| Crystal | Symmetry | Functional | Remark | Result | lab value |
|---|---|---|---|---|---|
| cubic TiSnO<sub>3</sub> | - | DFT-PBE | - | computed least direct gap 1.15 eV | - |
| NiHfSe2 | P3m1 | hybrid DFT (HSE06) | - | computed least direct gap 1.04 eV | - |
| CsAgCl<sub>3</sub> | I4/mmm | HSEsol | - | computed least direct gap 0.41 eV; density 4.15 g/cm³; energy above competing phases -38 meV/atom | - |
| AgAuBr<sub>2</sub> | P-42m | hybrid DFT (HSE06) | - | computed least direct gap 2.54 eV | - |
| RbAcSnO<sub>4</sub> | I4mm | r2SCANh | - | computed least direct gap 4.71 eV; density 7.47 g/cm³; energy above competing phases 24 meV/atom | - |
| CoMnS<sub>2</sub> | R-3m | hybrid DFT (HSE06) | - | computed least direct gap 2.31 eV | - |
| Li<sub>3</sub>PaO<sub>4</sub> | I4/mmm | hybrid DFT (HSE06) | - | computed least direct gap 5.16 eV | - |
| Cs2AgAuCl6 | I4/mcm | hybrid DFT (HSE06) | - | computed least direct gap 1.96 eV | - |
| Ba<sub>2</sub>HfReO<sub>6</sub> | P4/mmm | DFT (r2SCAN) | - | computed least direct gap 1.68 eV | - |
| TlPb<sub>2</sub>BrCl<sub>6</sub> | P2<sub>1</sub>/m | hybrid DFT (HSE06) | - | computed least direct gap 2.51 eV | - |
| LiLaGeSe<sub>4</sub> | Ama2 | hybrid DFT (HSE06) | - | computed least direct gap 2.10 eV | - |
| K<sub>2</sub>AgBSe<sub>4</sub> | P-1 | hybrid DFT (HSE06) | - | computed least direct gap 2.54 eV | - |
| BaBe<sub>2</sub>P<sub>2</sub> | I4/mmm | DFT (r2SCAN) | - | computed least direct gap 0.58 eV | - |
| NaPrSnO<sub>4</sub> | Pmc2<sub>1</sub> | hybrid DFT (HSE06) | 4f levels left out | computed least direct gap 4.17 eV | - |
| AsTeI | P3m1 | hybrid DFT (HSE06) | - | computed least direct gap 1.56 eV | - |
| SrZn<sub>2</sub>P<sub>2</sub> | P-3m1 | LAK | - | computed least direct gap 1.59 eV | smallest direct gap = 1.89 eV (powder, diffuse reflectance) |
| NaPa3O8 | Pm-3m | hybrid DFT (HSE06) | - | computed least direct gap 4.26 eV | - |
| tetragonal YOF | P4/nmm | DFT (r2SCAN) | - | computed least direct gap 5.83 eV | YOF (R-3m): band gap = 7.2 eV (powder) |
| NaLaTi<sub>2</sub>O<sub>6</sub> | R32 | hybrid DFT (HSE06) | - | computed least direct gap 3.72 eV | - |
| BiB<sub>2</sub>O<sub>4</sub>F | Cm | hybrid DFT (HSE06) | - | computed least direct gap 5.37 eV; density 3.98 g/cm³ | BiB2O4F (P32): band gap = 4.43 eV (powder, 295 K, UV-Vis diffuse reflectance) |
| Sr(BF<sub>4</sub>)<sub>2</sub> | I4/m | hybrid DFT (HSE06) | - | computed least direct gap 10.27 eV | - |
| Bi<sub>3</sub>O<sub>2</sub>SCl<sub>3</sub> | P4mm | hybrid DFT (HSE06) | - | computed least direct gap 1.52 eV | - |
| WMoF6 | R-3 | r2SCAN+U | - | computed least direct gap 4.10 eV | - |
| LiAlO<sub>2</sub> | I-42d | hybrid DFT (HSE06) | - | computed least direct gap 7.15 eV; density 2.72 g/cm³; energy above competing phases 24 meV/atom | LiAlO2 (γ, P41212): density = 2.61 g/cm³ (theoretical (X-ray) density, from crystallographic data) |